Task: estimate the optB86b-vdW result for ZnV2O4 (I41/amd).
Answer: density of states within about 0.4 eV of the Fermi energy 0.601 states/eV per atom and largest on-site spin moment 1.536 Bohr magnetons
Experimentally, ZnV2O4 (I41/amd) has an ordered moment of 0.65 μB (for V, 1.8 K, neutron powder diffraction).

Q: What does r²SCAN give for V₃W₂Al (P4/mmm)?
A: The phonon-limited in-plane resistivity ρ_ab at 300 K is 34.85 μΩ·cm, the c-axis ρ_e-ph at 300 K is 55.16 μΩ·cm, the dimensionless electron–phonon coupling λ_el-ph is 0.332 and the electronic mean free path ℓ at 300 K is 5.026 nm.

Q: What does optB88-vdW give for HfFeSi (P4/nmm) (remark: doubtful: it includes the strain energy of another functional's geometry)?
A: The formation energy per atom is -0.66 eV per atom.

Q: What does r2SCAN+U give for NiNb₂O₆ (nickel niobate) (P4₂/mnm)?
A: The formation energy per atom is -2.62 eV per atom.

Task: estimate the r²SCAN result for SrPtAs2 (P2/m).
Answer: average QTAIM charge of Sr 1.45 e, average QTAIM charge of Pt -0.67 e and average QTAIM charge of As -0.39 e

Task: estimate the r²SCAN result for Cu4CoGe2S7 (C2).
Answer: pressure derivative of the band gap -2.1 meV/GPa, computed hydrostatic deformation potential of the gap (dE_g/dlnV) 0.17 eV, computed a_V (lowest direct gap) 1.19 eV, volume dependence of the magnetic moment, ∂ln m/∂ln V 0.20 and inverse volume compressibility 83.4 GPa

Task: estimate the HSE result for Sr on the Ag site (SrAg) in AgScS₂ (P3̄m1) (remark: further charges may be stable).
Answer: (+/0) CTL above the VBM 1.92 eV and donor ionization energy (+/0) 0.01 eV

Task: estimate the GGA-PBEsol result for TiPd₃Au₂ (Cmmm).
Answer: V/N 15.3 Å3/atom